Computed values

r2SCAN meta-GGA run on coesite (SiO₂) finished: lattice thermal conductivity along a at 300 K by the Boltzmann equation in r2SCAN = 9.39 W/(m K), lattice thermal conductivity along b at 300 K by the Boltzmann equation in r2SCAN = 6.96 W/(m K), lattice thermal conductivity along c at 300 K by the Boltzmann equation in r2SCAN = 9.23 W/(m K), free path beyond which half of the heat is carried at 300 K by the Boltzmann equation in r2SCAN = 46.2 nm, mean lattice thermal conductivity with one isotope of each element at 300 K by the Boltzmann equation in r2SCAN = 9.06 W/(m K), share of the heat-carrying phonons' scattering that is by four-phonon collisions at 300 K by the Boltzmann equation in r2SCAN = 15.0 % [experiment: SiO2 (P3121): thermal conductivity = 6.21 W/(m K) (single crystal, in the basal plane, 300 K, TPRC recommended value from compiled measurements); SiO2 (low quartz, P3121): thermal conductivity = 10 W/(m K) (single crystal, along c, 298 K)]
r2SCAN meta-GGA run on Ti₅Ga₄ (P6₃/mcm, #193), neutral vacancy on the Ga sublattice, site 2b at 0 0 0, Ga-rich finished: formation energy = 1.1 eV
r2SCAN meta-GGA run on Y₂MgIr₂ (Immm, #71) finished: permittivity at 633 nm (ε1) = 0.04, permittivity at 633 nm (ε2) = 16
r2SCAN meta-GGA run on Ba₂PtTiO₆ (Fm3̄m, #225), at 600 K finished: frequency below which heat is carried (50%) = 74 cm-1, frequency below which heat is carried (90%) = 243 cm-1
HSE06 hybrid DFT run on Cu₃TeS₂ (C2/m, #12) finished: magnetic moment = 0.1 μB/atom
r2SCAN meta-GGA run on Y₄AgSe₂S (P2/m, #10) finished: elastic constant (C11) = 120 GPa, elastic constant (C12) = 42.9 GPa, elastic constant (C13) = 61.2 GPa, elastic constant (C22) = 129 GPa, elastic constant (C23) = 64.3 GPa, elastic constant (C33) = 102 GPa
r2SCAN meta-GGA run on orthorhombic GdInO₃ finished: quadrupole coupling size (In) = 75.1 MHz, highest NQR line (In) = 11.9 MHz
HSE06 + spin-orbit coupling run on SrCa(O2)2 (C2/m), electrons finished: highest power factor over relaxation time (300 K) = 24 ×10¹⁰ W/(m K² s), highest power factor over relaxation time (600 K) = 53 ×10¹⁰ W/(m K² s), highest power factor over relaxation time (900 K) = 81 ×10¹⁰ W/(m K² s)
HSE06 + spin-orbit coupling run on CaCl2-type PtO₂, p-type carriers finished: Seebeck coefficient at 300 K (doping 1e+18 per cm³) = 730 μV/K, Seebeck coefficient at 300 K (doping 1e+19 per cm³) = 532 μV/K, Seebeck coefficient at 300 K (doping 1e+20 per cm³) = 337 μV/K, Seebeck coefficient at 300 K (doping 1e+21 per cm³) = 160 μV/K
HSE06 hybrid DFT run on Be₂Al₃BO₈ (P2₁/m, #11) finished: computed least direct gap = 8.60 eV
r²SCAN+rVV10 run on F-43m AlAs(110) on P63/mmc AgAlO2(10-10) finished: work of separation = 1.02 J/m², shortest distance across = 1.82 Å, interface dipole = 0.846 eV
r2SCAN meta-GGA run on La₃RhPd₂In₃ (P6̄2m, #189) finished: plasma frequency = 3.41 eV, rms Fermi velocity = 4.01 ×10⁵ m/s, resistivity times mean free path = 18.0 ×10⁻¹⁶ Ω m², lowest plasma frequency = 3.17 eV, highest plasma frequency = 3.84 eV, resistivity times mean free path along best axis = 14.3 ×10⁻¹⁶ Ω m²
r2SCAN meta-GGA run on Sr₂LaSbO₆ (P2₁/c, #14) finished: elastic constant (C11) = 197 GPa, elastic constant (C12) = 113 GPa, elastic constant (C13) = 80.2 GPa, elastic constant (C22) = 211 GPa, elastic constant (C23) = 75.5 GPa, elastic constant (C33) = 226 GPa
r2SCAN meta-GGA run on delta-TaN (Fm-3m) finished: volume = 11 Å³/atom [experiment: TaN (P6/mmm): volume = 11.31 Å³/atom (diffraction)]
DFT (PBEsol) run on BeCd₃Se₄ (I4̄2m, #121), on the lattice of BeZn3Se4 finished: lowest optical phonon at the zone centre (negative if imaginary) = -29.41 cm⁻¹
r²SCAN+rVV10 run on CeOAt (P4/nmm, #129) finished: field gradient Vzz (O) = -0.43 ×10²¹ V/m², field gradient's asymmetry (O) = 0.31, quadrupole coupling size (O) = 0.266 MHz, highest NQR line (O) = 0.078 MHz, field gradient Vzz (At) = 3.35 ×10²¹ V/m², field gradient's asymmetry (At) = 0.23
r²SCAN+rVV10 with HSE06 band edges run on hexagonal BN(0001) on a Mg₂Sn(110) substrate, coincidence cell 2 finished: valence offset (film less substrate) = -2.76 eV, conduction offset (film less substrate) = 2.72 eV
r2SCAN meta-GGA run on Ti3S (Cmcm) finished: nearest neighbours (Ti–S) = 2.46 Å
r2SCAN meta-GGA run on V₃Mo₃Ge₂ (R32, #155) finished: computed band gap = 0.0 eV
HSE06 hybrid DFT run on PbGeO₄ (I4₁md, #109), on the lattice of SnGeO4 finished: computed band gap = 2.4 eV
r2SCAN meta-GGA run on Y(SeO₃)₂ (P2₁/c, #14) finished: field gradient Vzz (Y) = -4.76 ×10²¹ V/m², field gradient's asymmetry (Y) = 0.86
r²SCAN+rVV10 run on Sr₃Mg₂Cu₂Sb₄ (P3̄m1, #164), (0001) slab, outermost layer Mg, subsurface Sb, from the bulk band edges finished: surface electron affinity = 2.6 eV
Boltzmann equation in PET-MAD, on a structure that the potential relaxed and DFT didn't run on TlAg₂InO₄ (P3̄m1, #164), temperature: 300, grain: 50 finished: share of the lattice thermal conductivity that is tunnelling between modes at 300 K by the Boltzmann equation in a learned potential = 2.84 %, share of the heat-carrying phonons' scattering that is by four-phonon collisions at 300 K by the Boltzmann equation in a learned potential = 15.8 %, free path beyond which half of the heat is carried at 300 K by the Boltzmann equation in a learned potential = 25.5 nm, lattice thermal conductivity along a at 300 K by the Boltzmann equation in a learned potential = 6.96 W/(m K), lattice thermal conductivity along b at 300 K by the Boltzmann equation in a learned potential = 6.96 W/(m K), lattice thermal conductivity along c at 300 K by the Boltzmann equation in a learned potential = 7.25 W/(m K)
r2SCAN meta-GGA run on YPdSn2 (P4/nmm) finished: colour CIELAB (L*) = 86, colour CIELAB (a*) = -2, colour CIELAB (b*) = 19, colour CIELAB (C*) = 19
r2SCAN meta-GGA run on Ca₃CuGa₂ (Pnma, #62) finished: plasma frequency = 2.46 eV, rms Fermi velocity = 3.05 ×10⁵ m/s, resistivity times mean free path = 27.1 ×10⁻¹⁶ Ω m², lowest plasma frequency = 1.89 eV, highest plasma frequency = 3.31 eV, resistivity times mean free path along best axis = 16.3 ×10⁻¹⁶ Ω m²
r2SCAN meta-GGA run on beta-BaCu₂S₂ finished: bulk modulus = 73 GPa
r²SCAN+rVV10 run on Cs₂TlBr₅ (Pnma, #62), (100) slab, outermost layer half a plane of Cs, subsurface Cs, 3 Br, 3 Br, half a plane of Cs and Tl, from the bulk band edges finished: surface electron affinity = 3.4 eV
r2SCAN meta-GGA run on CuAsSe (Pnma, #62) finished: volume = 21 Å³/atom [experiment: CuAsSe (Pbcn): volume = 21.29 Å³/atom (diffraction)]
HSE06 hybrid DFT run on LaNiO3 (Imma) finished: computed gap of one spin = 3.74 eV
HSE06 hybrid DFT run on Co₂Sc₂O₇ (I4₁/a, #88) finished: computed least direct gap = 2.32 eV
r²SCAN+rVV10 run on ScCmCl6 (C2) finished: nearest neighbours (Sc–Cl) = 2.49 Å, nearest neighbours (Cm–Cl) = 2.70 Å
r2SCAN meta-GGA run on ScAl3 (R-3m), (01-12) surface, ending in 2 Al over ScAl finished: work function = 4.3 eV